Calculated properties

1. Co2 O12 Si5 (space group #23): r2SCAN+U volumetric mass density 2.79 g cm⁻³, decomposition energy ΔE$_{d}$ (compound minus competing phases) 39 meV per atom
2. Cl3 Co1 Cs1 (space group #194): r2SCAN+rVV10 cell volume per atom 26.1 Å3/atom [experimental value: volume = 27.09 Å³/atom (diffraction)]
3. Ag1 I4 In1 (space group #146): DFT (PBE) theoretical minimum direct energy gap 2.25 eV
4. Al1 Ni2 Si1 (space group #26): r2SCAN meta-GGA E$_{f}$ -0.45 eV/atom
5. delafossite YCuO$_{2}$ (space group #166), temperature: 300: Boltzmann equation in r2SCAN r2SCAN direction-averaged lattice thermal conductivity κ$_{L}$ at 300 K 20.0 W m-1 K-1, lattice contribution to the thermal conductivity along the least conducting axis at 300 K, calculated by solving the BTE with the r²SCAN functional 18.32 W m-1 K-1, κ$_{L}$,max/κ$_{L}$,min at 300 K (r2SCAN, BTE) 1.27, r2SCAN Boltzmann-equation mean phonon linewidth relative to frequency at 300 K 1.8 %, wave-like tunneling fraction of the lattice thermal conductivity at 300 K from the Boltzmann transport equation with r2SCAN 1 %
6. N1 Ti1 W1 (space group #156): DFT (PBEsol) density of states within about 0.2 eV of the Fermi energy 0.396 states/eV per atom, mean Fermi speed 5.469 10⁵ m/s, arithmetic mean of the Voigt and Reuss shear moduli 144.3 GPa, aggregate Young's modulus Y (VRH) 368.4 GPa, C$_{11}$ 491.4 GPa, C$_{12}$ 127.1 GPa
7. A15 Ta$_{3}$Au: PW91 theoretical band gap 0.00 eV [experimental value: band gap = 0 eV (A15, a metal, no gap)]
8. Sr3In11 (space group Immm): r2SCAN, from the optical spectrum plasma frequency of the conduction electrons 4.35 eV
9. Ca1 Ge2 Mg1 O6 (space group #148): DFT (PBEsol) C$_{33}$ 175.8 GPa, C$_{44}$ 33.60 GPa, ν$_{H}$ 0.264, longitudinal wave velocity of the polycrystalline aggregate 6.914 km/s, aggregate shear-wave velocity V$_{S}$ 3.914 km/s, elastic-constant Debye temperature T$_{D}$ 561.7 K
10. rutile OsO$_{2}$: PET-OMAD-S (machine-learned potential) (remark: without LO-TO splitting) highest phonon wavenumber at q = 0 (without LO–TO splitting) 730 1/cm [experimental value: highest zone-centre phonon = 726 cm⁻¹ (single crystal, polarized Raman)]
11. As1 Mn4 Sb3 (space group #194): r2SCAN meta-GGA cell volume per atom 20.7 Å3/atom
12. B3 C1 Nb3 (space group #63): DFT (PBEsol) fully quasi-harmonic average linear thermal expansivity at 300 K using the PBEsol functional 5.2 ppm/°C, fraction of the positive thermal expansion canceled by negative-Grüneisen modes at 300 K (PBEsol) 0.0 %, PBEsol thermal pressure slope ΔP$_{th}$/ΔT in the range 300–1000 K 5.57 MPa/K
13. C1 Si1 W2 (space group #187): DFT (PBE) density of states within about 0.2 eV of the Fermi energy 0.327 states/eV per atom, mean Fermi speed 4.786 10⁵ m/s
14. Au1 Ni2 Si1 (space group #225): DFT (PBEsol) lowest ω$_{opt}$(Γ) (< 0 if imaginary) 170.0 1/cm
15. FeCo4 (space group I4/mmm), (110) surface, 3.5 Å film: DFT (PBE) (remark: doubtful) density of states within about 0.2 eV of the Fermi energy 1.238 states/eV per atom
16. CsRbSnI6 (space group F-43m): HSE06+D3(BJ) theoretical widest gap in the density of states around E$_{F}$ 2.040 eV, theoretical energy gap between occupied and unoccupied states 0.700 eV
17. Ti3Ru2Al (space group P4/mmm): DFT (PBEsol) C$_{33}$ 190.6 GPa, C$_{44}$ 101.7 GPa, intraband plasma frequency ω$_{p}$ (isotropic average) 2.797 eV, in-plane Drude plasma frequency 2.804 eV, c-axis Drude plasma frequency 2.784 eV, direction-averaged ρλ 17.86 10⁻¹⁶ Ω m²
18. Ir1 Mo1 Pt1 W1 (space group #25), in the unit cell of WMoIrCu: r2SCAN meta-GGA density of states within about 0.2 eV of the Fermi energy 0.453 states/eV per atom, mean Fermi speed 5.907 10⁵ m/s, intraband plasma frequency ω$_{p}$ (isotropic average) 5.763 eV, direction-averaged ρλ 9.614 10⁻¹⁶ Ω m²
19. C2 Ta1 Zr1 (space group #187), in the unit cell of ZrWC$_{2}$: PW91 density of states within about 0.2 eV of the Fermi energy 0.541 states/eV per atom, mean Fermi speed 3.775 10⁵ m/s
20. Li2CN2 (space group I4/mmm), at 6 GPa: PBE0 theoretical band gap 5.82 eV
21. 2H graphite (C), neutral H in an interstitial position, 36-atom host supercell, chemical potentials taken from the elemental phases: DFT-LDA (remark: doubtful: it includes the strain energy of another functional's geometry) E$_{form}$ 1.10 eV
22. Ni7 Pt1 (space group #225), Au replacing Ni (next to 12 Ni), doped with 14.3% gold: WC density of states within about 0.4 eV of the Fermi energy 1.524 states/eV per atom, spin polarization ratio near the Fermi energy -59.30 %, total spin magnetic moment of the cell 3.943 μ_B, maximum local spin moment 0.639 μ_B
23. Na1 Ni2 O6 Te1 (space group #5): r2SCAN+U E$_{f}$ -1.31 eV/atom
24. Al2 Ge1 Mg1 O6 (space group #146): r2SCAN meta-GGA E$_{f}$ -2.80 eV/atom
25. cubic double perovskite Ba$_{2}$FeReO$_{6}$: r2SCAN meta-GGA largest atomic magnetic moment 3.72 μ_B, saturation magnetisation μ_0M_s 0.27 T, absolute spin polarisation at the Fermi level 100 %, energy gain of the FM state over the most stable alternative spin configuration 56 meV per magnetic atom [experimental value: saturation moment per atom = 0.304 μB (cubic double perovskite, polycrystal, low temperature)]
26. Rb2 Si1 Te4 Zn1 (space group #121): r2SCAN meta-GGA net spin moment 0.00 μ_B/atom
27. O2 Se1 (space group #40), spin polarization neglected: r2SCAN+rVV10 volumetric mass density 4.10 g cm⁻³, cohesion energy 3.52 eV/atom [experimental value: O2 Se1 (downeyite, P42/mbc): density = 4.161 g/cm³ (X-ray)]
28. Al1 N3 Sc1 Y1 (space group #156): PET-OMat-S+D3(BJ) (machine-learned potential) C$_{44}$ 124.0 GPa, ν$_{H}$ 0.249, longitudinal wave velocity of the polycrystalline aggregate 8.478 km/s, aggregate shear-wave velocity V$_{S}$ 4.898 km/s, elastic-constant Debye temperature T$_{D}$ 722.8 K
29. Ag1 Al2 Cu1 (space group #99): r2SCAN meta-GGA (remark: doubtful) mean Fermi speed 7.963 10⁵ m/s
30. CeCu3Co4O12 (space group Im-3): r2SCAN+U shear modulus 113 GPa, Young modulus 290 GPa
31. Hf2 N4 U1 Zr1 (space group #166): the Hubbard-I limit (on PBEsol, with multiplets scaled as the lanthanides' are) valence state of the f-block ion (Hubbard-I limit) 4, energy cost of promoting an electron from the occupied bands into the f states within Hubbard-I 0.1 eV
32. monoclinic ZrO$_{2}$, temperature: 300, grain: 20: Boltzmann equation in PET-MAD, on a structure that the potential relaxed and DFT didn't directionally averaged lattice contribution to the thermal conductivity at 300 K (MLFF + BTE) 10.04 W m-1 K-1, maximum directional lattice thermal conductivity κ$_{lat}$ at T = 300 K (BTE with MLIP force constants) 10.90 W m-1 K-1, lattice thermal conductivity along the least conductive direction at 300 K (BTE, machine-learned potential) 8.64 W m-1 K-1, ratio of κ$_{L}$ along the most conductive direction to that along the least conductive at 300 K (Boltzmann transport, ML interatomic potential) 1.26, directionally averaged lattice thermal conductivity κ$_{L}$ of the isotopically pure crystal at 300 K from the phonon BTE with an ML potential 10.14 W m-1 K-1, average phonon broadening relative to mode frequency at 300 K from the BTE with a machine-learning force field 1.6 % [experimental value: thermal conductivity = 7.1 W/(m K) (monoclinic, ceramic, 298 K)]